Calculated properties

[HSE06] Hg₂Li₃CsS₄ (I4̄m2): computed band gap = 2.28 eV
[DD-r2SCANH with spin-orbit coupling] SnCs₂S₃ (C2/m): computed band gap = 4.74 eV
[r²SCAN] RbPd5TlTe2 (P4/mmm): computed band gap = 0.00 eV
[HSE06] ReIrAs₂Te₂ (P2₁): computed band gap = 0.94 eV
[r²SCAN] MoCrCl₆ (Cm): computed band gap = 1.62 eV
[HSE06] Hg₂GeTe₄ (I4̄): computed band gap = 0.79 eV; vs experimental value: band gap 0.4 eV (polycrystal, Goldsmid-Sharp estimate from the measured Seebeck maximum)
[HSE06] Hg₂GeO₄ (Fddd): computed band gap = 2.48 eV
[DD-RSH-CAM with spin-orbit coupling] InNaK₂P₂ (Ibam): computed band gap = 2.26 eV
[HSE06] LaAlN2 (I-42d): computed band gap = 3.23 eV
[HSE06@PBE] Rb₆O₂ClI (P4/mmm): computed band gap = 1.89 eV
[GW (G₀W₀@r2SCAN)] KCdCO₃F (P6̄c2): computed band gap = 6.25 eV; vs experimental value: KCdCO3F (P-6m2): optical gap 5.11 eV (powder, diffuse reflectance)
[PBEsol] NaCl-type strontium selenide: computed band gap = 2.04 eV; vs experimental value: band gap 3.81 eV (NaCl structure, 2 K, indirect, X-Gamma)
[HSE06@PBE] monoclinic sodium hydroxide, +0.75% (010) biaxial strain: computed band gap = 4.79 eV
[HSE06] Ag2LuScO4 (R-3m): computed band gap = 3.52 eV
[r2SCAN+rVV10] (112̄0)-oriented GaInN₂ surface (P3m1), film 10.1 angstroms in thickness: computed band gap = 1.01 eV; vs experimental value: In0.5Ga0.5N (alloy, wurtzite, P63mc): band gap 1.75 eV (film, 295 K, optical absorption)
[B3LYP] Zr₃HfO₈ (Immm): computed band gap = 5.53 eV
[r²SCAN] OsNaAsO₆ (P312), without spin polarization: computed band gap = 0.00 eV
[PBE] PbBaGe₂O₆ (P4/mmm), lattice fixed to that of BaPbSn₂O₆: computed band gap = 0.00 eV
[r2SCAN+rVV10] Pd₃K₂S₄ (Fddd): computed band gap = 1.32 eV
[r²SCAN] VCuNaS₃ (Pnma): computed band gap = 0.71 eV
[PBEsol] bcc vanadium, +1% biaxial strain parallel to (001), zero out-of-plane strain: computed band gap = 0.00 eV; vs experimental value: unstrained V (Im-3m): band gap 0 eV (a metal, no gap)
[HSE03] VZrO₄ (Pmc2₁), without spin polarization: computed band gap = 0.00 eV
[r2SCAN+U] MnNi₂LiO₄ (P2/c): computed band gap = 0.70 eV
[RPBE] (110)-oriented delta-titanium dihydride surface, film 7.7 angstroms in thickness: computed band gap = 0.00 eV; vs experimental value: bulk TiH2 (Fm-3m): band gap 0 eV (metallic, no gap)